Calculated properties

| compound | symmetry | theory | remark | result | experiment |
|---|---|---|---|---|---|
| Ta2BaO6 | No. 51 | r²SCAN | has imaginary modes | clamped-ion dielectric permittivity ε(∞) 4.63; RI 2.15; linear birefringence 0.215; sub-bandgap reflectance 0.134; electronic contribution to the polarizability 16.6 Å³ per formula unit; highest polar LO phonon frequency 922 cm⁻¹ | - |
| CuAu-I ordered InGaAs2 | P-4m2 | HSE06 | - | clamped-ion dielectric permittivity ε(∞) 11.4; RI 3.38; linear birefringence 0.005; sub-bandgap reflectance 0.295; electronic contribution to the polarizability 18.7 Å³ per formula unit | - |
| VCaSb2O8 | No. 65 | r2SCAN+U and HSE06 | - | clamped-ion dielectric permittivity ε(∞) 4.40; ionic permittivity 17.5; RI 2.10; linear birefringence 0.206; sub-bandgap reflectance 0.126; electronic contribution to the polarizability 18.0 Å³ per formula unit | - |
| ZnKSb | No. 194 | HSE06 | - | clamped-ion dielectric permittivity ε(∞) 8.57; RI 2.93; linear birefringence 1.071; sub-bandgap reflectance 0.241; electronic contribution to the polarizability 15.6 Å³ per formula unit | - |
| CoBa2O4 | No. 14 | HSE06 | - | clamped-ion dielectric permittivity ε(∞) 4.12; RI 2.03; linear birefringence 0.085; sub-bandgap reflectance 0.115; electronic contribution to the polarizability 14.5 Å³ per formula unit | - |
| Ag2HfF6 | P-62m | r²SCAN | - | clamped-ion dielectric permittivity ε(∞) 2.99; ionic permittivity 6.41; RI 1.73; linear birefringence 0.011; sub-bandgap reflectance 0.072; electronic contribution to the polarizability 10.6 Å³ per formula unit | - |
| FeErO3 | No. 62 | PBE+D3 | - | clamped-ion dielectric permittivity ε(∞) 12.7 | - |
| α-FeC2O4·2H2O | - | r2SCAN+U+rVV10 and HSE06 | - | clamped-ion dielectric permittivity ε(∞) 2.55; ionic permittivity 2.43; RI 1.60; linear birefringence 0.241; sub-bandgap reflectance 0.053; electronic contribution to the polarizability 9.62 Å³ per formula unit | - |
| Sn7Ti3O20 | No. 65 | HSE06 | - | clamped-ion dielectric permittivity ε(∞) 4.43; RI 2.10; linear birefringence 0.135; sub-bandgap reflectance 0.126; electronic contribution to the polarizability 44.3 Å³ per formula unit | - |
| LaCuSeS | P21/c | HSE06 | - | clamped-ion dielectric permittivity ε(∞) 8.05; RI 2.84; linear birefringence 0.109; sub-bandgap reflectance 0.229; electronic contribution to the polarizability 14.6 Å³ per formula unit | - |
| Cr2YSr3O8 | No. 1 | r2SCAN+U and HSE06 | - | clamped-ion dielectric permittivity ε(∞) 4.56; ionic permittivity 14.1; RI 2.13; linear birefringence 0.170; sub-bandgap reflectance 0.131; electronic contribution to the polarizability 23.3 Å³ per formula unit | - |
| MgZnO2 | R-3m | HSE06 | - | clamped-ion dielectric permittivity ε(∞) 3.58; min ω_opt(Γ) 167 cm⁻¹; frequency of the highest optical mode at the Γ point (LO–TO splitting included) 663 cm⁻¹ | - |
| Bi3NaS5 | No. 2 | r²SCAN | - | clamped-ion dielectric permittivity ε(∞) 9.88 | - |
| α-Ca2P2O7 | - | r²SCAN | - | clamped-ion dielectric permittivity ε(∞) 2.62; ionic permittivity 5.70; RI 1.62; linear birefringence 0.015; sub-bandgap reflectance 0.056; electronic contribution to the polarizability 12.0 Å³ per formula unit | refractive index 1.605 (α, single crystal, at 589 nm, greatest principal value) |
| Sn5MnSe6 | No. 12 | HSE06 | - | clamped-ion dielectric permittivity ε(∞) 22.0; RI 4.69; linear birefringence 0.189; sub-bandgap reflectance 0.420; electronic contribution to the polarizability 64.7 Å³ per formula unit | - |
| RbAuF6 | R-3 | r²SCAN | - | clamped-ion dielectric permittivity ε(∞) 2.45; ionic permittivity 2.07; RI 1.57; linear birefringence 0.030; sub-bandgap reflectance 0.049; electronic contribution to the polarizability 9.87 Å³ per formula unit | - |
| WBaO4 | No. 141 | HSE06 | - | clamped-ion dielectric permittivity ε(∞) 2.82; RI 1.68; linear birefringence 0.097; sub-bandgap reflectance 0.064; electronic contribution to the polarizability 10.4 Å³ per formula unit | WBaO4 (tetragonal, I41/a): refractive index 1.84 (at 1064 nm) |
| CoVAsO6 | P-31c | r2SCAN+U and HSE06 | has imaginary modes | clamped-ion dielectric permittivity ε(∞) 5.69; RI 2.39; linear birefringence 0.390; sub-bandgap reflectance 0.168; electronic contribution to the polarizability 13.1 Å³ per formula unit; highest polar LO phonon frequency 771 cm⁻¹ | - |
| ZrSnS3 | Pnma | r2SCAN and r2SCAN+rVV10 | - | clamped-ion dielectric permittivity ε(∞) 8.49; ionic permittivity 14.2; RI 2.91; linear birefringence 0.230; sub-bandgap reflectance 0.239; electronic contribution to the polarizability 20.4 Å³ per formula unit | - |
| Ba2Te2O5 | No. 6 | HSE06 | - | clamped-ion dielectric permittivity ε(∞) 3.72; RI 1.93; linear birefringence 0.099; sub-bandgap reflectance 0.100; electronic contribution to the polarizability 21.2 Å³ per formula unit | - |
| Ba3GeS5 | No. 62 | HSE06 | - | clamped-ion dielectric permittivity ε(∞) 4.81; RI 2.19; linear birefringence 0.031; sub-bandgap reflectance 0.140; electronic contribution to the polarizability 32.9 Å³ per formula unit | - |
| CaSr2S3 | No. 71 | HSE06 | - | clamped-ion dielectric permittivity ε(∞) 4.30; RI 2.07; linear birefringence 0.001; sub-bandgap reflectance 0.122; electronic contribution to the polarizability 19.3 Å³ per formula unit | - |
| CaS2C2N2 | No. 15 | HSE06 | - | clamped-ion dielectric permittivity ε(∞) 3.41; RI 1.85; linear birefringence 0.325; sub-bandgap reflectance 0.089; electronic contribution to the polarizability 12.9 Å³ per formula unit | - |
| beta-ZrF4 | - | r²SCAN | - | clamped-ion dielectric permittivity ε(∞) 2.71; ionic permittivity 9.91; RI 1.65; linear birefringence 0.056; sub-bandgap reflectance 0.060; electronic contribution to the polarizability 5.32 Å³ per formula unit | refractive index 1.59 (monoclinic, at 589 nm, single value) |
| TiFe3Bi3SrO12 | No. 146 | r2SCAN+U and HSE06 | - | clamped-ion dielectric permittivity ε(∞) 5.84; ionic permittivity 38.4; RI 2.42; linear birefringence 0.128; sub-bandgap reflectance 0.172; electronic contribution to the polarizability 36.6 Å³ per formula unit | - |
| Hf2Sr2BaO7 | No. 139 | HSE06 | - | clamped-ion dielectric permittivity ε(∞) 3.80; RI 1.95; linear birefringence 0.006; sub-bandgap reflectance 0.104; electronic contribution to the polarizability 20.7 Å³ per formula unit | - |
| Pt3Cs2S4 | No. 69 | r2SCAN and r2SCAN+rVV10 | - | clamped-ion dielectric permittivity ε(∞) 5.88; ionic permittivity 2.57; RI 2.42; linear birefringence 0.565; sub-bandgap reflectance 0.173; electronic contribution to the polarizability 34.9 Å³ per formula unit | - |
| Na5MnO4 | Pmn21 | HSE06 | - | clamped-ion dielectric permittivity ε(∞) 2.91; RI 1.71; linear birefringence 0.068; sub-bandgap reflectance 0.068; electronic contribution to the polarizability 12.4 Å³ per formula unit | - |
| MnAl2TiO6 | R3 | HSE06 | - | clamped-ion dielectric permittivity ε(∞) 4.20; RI 2.05; linear birefringence 0.055; sub-bandgap reflectance 0.118; electronic contribution to the polarizability 11.8 Å³ per formula unit | - |
| PSe | No. 14 | r2SCAN and r2SCAN+rVV10 | - | clamped-ion dielectric permittivity ε(∞) 6.17; ionic permittivity 0.69; RI 2.48; linear birefringence 0.520; sub-bandgap reflectance 0.181; electronic contribution to the polarizability 7.96 Å³ per formula unit | - |
| Mo2CaO7 | No. 4 | HSE06 | - | clamped-ion dielectric permittivity ε(∞) 2.60; min ω_opt(Γ) 40 cm⁻¹; frequency of the highest optical mode at the Γ point (LO–TO splitting included) 1044 cm⁻¹ | - |
| KSrCO3F | No. 187 | r²SCAN | - | clamped-ion dielectric permittivity ε(∞) 2.25; ionic permittivity 8.92; RI 1.50; linear birefringence 0.108; sub-bandgap reflectance 0.040; electronic contribution to the polarizability 7.88 Å³ per formula unit | size of the birefringence 0.1049 (at 1064 nm, refractive indices measured at five wavelengths) |